{"compound": "ZnCoON", "space_group": "P4/nmm", "method": "r2SCAN", "highest phonon frequency [cm-1]": 722, "mean phonon frequency [cm-1]": 331, "Debye temperature of the mean phonon frequency [K]": 635, "widest phonon gap [cm-1]": 32, "zero point energy [meV/atom]": 61.6, "isochoric specific heat at 298 K [J/(g K)]": 0.511}
{"compound": "cubic Ho₆Zn₂₃", "space_group": "No. 225", "method": "r2SCAN", "highest phonon frequency [cm-1]": 234, "mean phonon frequency [cm-1]": 132, "Debye temperature of the mean phonon frequency [K]": 252, "widest phonon gap [cm-1]": 0, "zero point energy [meV/atom]": 24.5, "isochoric specific heat at 298 K [J/(g K)]": 0.280}
{"compound": "CuCrTeO6", "space_group": "P42nm", "method": "r2SCAN", "remark": "may be too low, without LO-TO splitting", "highest phonon frequency [cm-1]": 738}
{"compound": "monoclinic bismuth(III) sulfate", "space_group": "No. 15", "method": "r2SCAN", "highest phonon frequency [cm-1]": 1255, "highest longitudinal phonon frequency at gamma [cm-1]": 1255, "mean phonon frequency [cm-1]": 477, "Debye temperature of the mean phonon frequency [K]": 914, "widest phonon gap [cm-1]": 323, "zero point energy [meV/atom]": 88.6}
{"compound": "monoclinic Sr₅MnS₆", "space_group": "No. 12", "method": "r²SCAN+rVV10", "highest phonon frequency [cm-1]": 300, "highest longitudinal phonon frequency at gamma [cm-1]": 300, "mean phonon frequency [cm-1]": 160, "Debye temperature of the mean phonon frequency [K]": 307, "widest phonon gap [cm-1]": 17, "zero point energy [meV/atom]": 29.8}
{"compound": "orthorhombic La₂MgZnS₅", "space_group": "No. 36", "method": "r2SCAN", "highest phonon frequency [cm-1]": 357, "highest longitudinal phonon frequency at gamma [cm-1]": 356, "mean phonon frequency [cm-1]": 191, "Debye temperature of the mean phonon frequency [K]": 366, "widest phonon gap [cm-1]": 0, "zero point energy [meV/atom]": 35.4}
{"compound": "Mg2NiH4", "space_group": "C2/c", "method": "r2SCAN", "highest phonon frequency [cm-1]": 1818, "mean phonon frequency [cm-1]": 682, "Debye temperature of the mean phonon frequency [K]": 1308, "widest phonon gap [cm-1]": 825, "zero point energy [meV/atom]": 126.8, "isochoric specific heat at 298 K [J/(g K)]": 0.889, "experiment": "Debye temperature = 520 K (Ni-site Debye temperature only, from gamma-ray scattering, nuclear resonant photon scattering)"}
{"compound": "monoclinic BiSc₃S₆", "space_group": "No. 11", "method": "r2SCAN", "highest phonon frequency [cm-1]": 385, "highest longitudinal phonon frequency at gamma [cm-1]": 385, "mean phonon frequency [cm-1]": 205, "Debye temperature of the mean phonon frequency [K]": 394, "widest phonon gap [cm-1]": 0, "zero point energy [meV/atom]": 38.2}
{"compound": "monoclinic Ag₂P₃", "space_group": "No. 12", "method": "r2SCAN", "highest phonon frequency [cm-1]": 474}
{"compound": "MnP-type PdGe", "space_group": "Pnma", "method": "r2SCAN", "highest phonon frequency [cm-1]": 236, "mean phonon frequency [cm-1]": 146, "Debye temperature of the mean phonon frequency [K]": 280, "widest phonon gap [cm-1]": 0, "zero point energy [meV/atom]": 27.1, "isochoric specific heat at 298 K [J/(g K)]": 0.266, "experiment": "Debye temperature = 299 K (orthorhombic MnP-type, ceramic, calorimetric, low-temperature specific heat fit below 6 K)"}
{"compound": "Zn8Se7S", "space_group": "F-43m", "method": "r2SCAN", "highest phonon frequency [cm-1]": 295, "highest longitudinal phonon frequency at gamma [cm-1]": 290, "mean phonon frequency [cm-1]": 161, "Debye temperature of the mean phonon frequency [K]": 309, "widest phonon gap [cm-1]": 36, "zero point energy [meV/atom]": 29.9}
{"compound": "rhombohedral Mg₃SeO₆", "space_group": "No. 148", "method": "r2SCAN", "highest phonon frequency [cm-1]": 787, "highest longitudinal phonon frequency at gamma [cm-1]": 787, "mean phonon frequency [cm-1]": 425, "Debye temperature of the mean phonon frequency [K]": 816, "widest phonon gap [cm-1]": 46, "zero point energy [meV/atom]": 79.1}
{"compound": "monoclinic MgSeO₃·2H₂O", "space_group": "No. 14", "method": "r2SCAN", "highest phonon frequency [cm-1]": 3620, "highest longitudinal phonon frequency at gamma [cm-1]": 3620, "mean phonon frequency [cm-1]": 863, "Debye temperature of the mean phonon frequency [K]": 1655, "widest phonon gap [cm-1]": 1533, "zero point energy [meV/atom]": 160.5}
{"compound": "tetragonal LiMnVF₆", "space_group": "No. 102", "method": "r²SCAN+U", "highest phonon frequency [cm-1]": 612, "highest longitudinal phonon frequency at gamma [cm-1]": 611, "mean phonon frequency [cm-1]": 280, "Debye temperature of the mean phonon frequency [K]": 538, "widest phonon gap [cm-1]": 0, "zero point energy [meV/atom]": 52.2}
{"compound": "DyOF", "space_group": "R-3m", "method": "r2SCAN", "highest phonon frequency [cm-1]": 584, "highest longitudinal phonon frequency at gamma [cm-1]": 584, "mean phonon frequency [cm-1]": 292, "Debye temperature of the mean phonon frequency [K]": 561, "widest phonon gap [cm-1]": 0, "zero point energy [meV/atom]": 54.3}
{"compound": "monoclinic C₄H₁₂N₂S₂Zn", "space_group": "No. 15", "method": "r²SCAN+rVV10", "highest phonon frequency [cm-1]": 3386, "highest longitudinal phonon frequency at gamma [cm-1]": 3386, "mean phonon frequency [cm-1]": 1216, "Debye temperature of the mean phonon frequency [K]": 2333, "widest phonon gap [cm-1]": 1327, "zero point energy [meV/atom]": 226.2}
{"compound": "trigonal SrCa₂S₃", "space_group": "No. 164", "method": "r2SCAN", "highest phonon frequency [cm-1]": 333, "highest longitudinal phonon frequency at gamma [cm-1]": 333, "mean phonon frequency [cm-1]": 186, "Debye temperature of the mean phonon frequency [K]": 357, "widest phonon gap [cm-1]": 0, "zero point energy [meV/atom]": 34.6}
{"compound": "orthorhombic C₆H₄KN₃O₃S", "space_group": "No. 19", "method": "r²SCAN+rVV10", "highest phonon frequency [cm-1]": 3182, "mean phonon frequency [cm-1]": 890, "Debye temperature of the mean phonon frequency [K]": 1708, "widest phonon gap [cm-1]": 909, "zero point energy [meV/atom]": 165.5, "isochoric specific heat at 298 K [J/(g K)]": 0.893}
{"compound": "rhombohedral VMoF₆", "space_group": "No. 148", "method": "r²SCAN+U", "highest phonon frequency [cm-1]": 647, "highest longitudinal phonon frequency at gamma [cm-1]": 647, "mean phonon frequency [cm-1]": 299, "Debye temperature of the mean phonon frequency [K]": 574, "widest phonon gap [cm-1]": 39, "zero point energy [meV/atom]": 55.7}
{"compound": "Mo5Ge3", "space_group": "I4/mcm", "method": "r2SCAN", "highest phonon frequency [cm-1]": 326, "mean phonon frequency [cm-1]": 185, "Debye temperature of the mean phonon frequency [K]": 355, "widest phonon gap [cm-1]": 0, "zero point energy [meV/atom]": 34.4, "isochoric specific heat at 298 K [J/(g K)]": 0.266}
{"compound": "rhombohedral VCo₂Ni", "space_group": "No. 166", "method": "r2SCAN", "highest phonon frequency [cm-1]": 321, "mean phonon frequency [cm-1]": 222, "Debye temperature of the mean phonon frequency [K]": 425, "widest phonon gap [cm-1]": 0, "zero point energy [meV/atom]": 41.2, "isochoric specific heat at 298 K [J/(g K)]": 0.397}
{"compound": "monoclinic FeTh₂S₅", "space_group": "No. 15", "method": "r2SCAN", "highest phonon frequency [cm-1]": 348, "highest longitudinal phonon frequency at gamma [cm-1]": 344, "mean phonon frequency [cm-1]": 184, "Debye temperature of the mean phonon frequency [K]": 353, "widest phonon gap [cm-1]": 0, "zero point energy [meV/atom]": 34.2}
{"compound": "monoclinic uranyl metaborate", "space_group": "No. 15", "method": "r²SCAN+rVV10", "highest phonon frequency [cm-1]": 1574, "highest longitudinal phonon frequency at gamma [cm-1]": 1574, "mean phonon frequency [cm-1]": 553, "Debye temperature of the mean phonon frequency [K]": 1062, "widest phonon gap [cm-1]": 137, "zero point energy [meV/atom]": 102.9}
{"compound": "tetragonal Sr₂CaBiN", "space_group": "No. 123", "method": "r²SCAN+rVV10", "highest phonon frequency [cm-1]": 434, "highest longitudinal phonon frequency at gamma [cm-1]": 371, "mean phonon frequency [cm-1]": 160, "Debye temperature of the mean phonon frequency [K]": 307, "widest phonon gap [cm-1]": 0, "zero point energy [meV/atom]": 29.8}
{"compound": "orthorhombic PdTiO₄", "space_group": "No. 65", "method": "r2SCAN", "remark": "may be too low, without LO-TO splitting", "highest phonon frequency [cm-1]": 792}
{"compound": "orthorhombic ZrFeP", "space_group": "No. 62", "method": "r2SCAN", "highest phonon frequency [cm-1]": 389, "mean phonon frequency [cm-1]": 229, "Debye temperature of the mean phonon frequency [K]": 440, "widest phonon gap [cm-1]": 59, "zero point energy [meV/atom]": 42.6, "isochoric specific heat at 298 K [J/(g K)]": 0.376}
{"compound": "double perovskite Sr₂FeIrO₆", "space_group": "No. 12", "method": "r²SCAN+U", "remark": "has imaginary modes; may be too low, without LO-TO splitting", "highest phonon frequency [cm-1]": 765}
{"compound": "triclinic Co(C₂H₈N₂)(C₂O₄)", "space_group": "No. 2", "method": "r²SCAN+rVV10", "highest phonon frequency [cm-1]": 3474, "highest longitudinal phonon frequency at gamma [cm-1]": 3474, "mean phonon frequency [cm-1]": 1112, "Debye temperature of the mean phonon frequency [K]": 2132, "widest phonon gap [cm-1]": 1338, "zero point energy [meV/atom]": 206.7}
{"compound": "FeIr2", "space_group": "Cmcm", "method": "r2SCAN", "highest phonon frequency [cm-1]": 245, "mean phonon frequency [cm-1]": 156, "Debye temperature of the mean phonon frequency [K]": 300, "widest phonon gap [cm-1]": 0, "zero point energy [meV/atom]": 29.1, "isochoric specific heat at 298 K [J/(g K)]": 0.161}
{"compound": "rhombohedral TlTmS₂", "space_group": "No. 166", "method": "r²SCAN+rVV10", "highest phonon frequency [cm-1]": 296, "highest longitudinal phonon frequency at gamma [cm-1]": 296, "mean phonon frequency [cm-1]": 149, "Debye temperature of the mean phonon frequency [K]": 286, "widest phonon gap [cm-1]": 41, "zero point energy [meV/atom]": 27.7}
{"compound": "triclinic SrCo₂SbF₈", "space_group": "No. 2", "method": "r²SCAN+U", "remark": "has imaginary modes; may be too low, without LO-TO splitting", "highest phonon frequency [cm-1]": 418}
{"compound": "orthorhombic CsSmMnSe₃", "space_group": "No. 63", "method": "r²SCAN+rVV10", "highest phonon frequency [cm-1]": 261, "highest longitudinal phonon frequency at gamma [cm-1]": 261, "mean phonon frequency [cm-1]": 122, "Debye temperature of the mean phonon frequency [K]": 234, "widest phonon gap [cm-1]": 9, "zero point energy [meV/atom]": 22.6}